Simulation summary

Q: What does r²SCAN+rVV10 give for Mn4ThP2 (space group P42/mnm, #136)?
A: The volume is 15 Å³ per atom.

Task: estimate the PBE result for cubic elpasolite CrKRb2F6.
Answer: volume 18 Å³ per atom
In the lab, it shows a volume of 17.14 Å³/atom (diffraction).

Q: What does r²SCAN+rVV10 give for CoCuK2Cl6 (space group C2/m, #12)?
A: The volume is 22 Å³ per atom.

Task: estimate the r²SCAN result for Cs2InAlH6 (space group Fm-3m).
Answer: volume 17 Å³ per atom

Task: estimate the r²SCAN+rVV10 result for BeBaCl4 (space group I-4, #82).
Answer: volume 23 Å³ per atom

Task: estimate the PBE result for hexagonal ReB2 (space group P63/mmc, #194) (P = 8 GPa).
Answer: volume 9 Å³ per atom
As measured, ReB2 (P63/mmc) at ambient pressure has a volume of 9.08 Å³/atom (diffraction).

Task: estimate the PBEsol result for β-AlLi (uniaxial strain ε = -1% along [110]).
Answer: volume 16 Å³ per atom

Task: estimate the r²SCAN result for SrPd5 (space group P6/mmm).
Answer: volume 19 Å³ per atom
In the lab, it shows a volume of 18.66 Å³/atom (diffraction).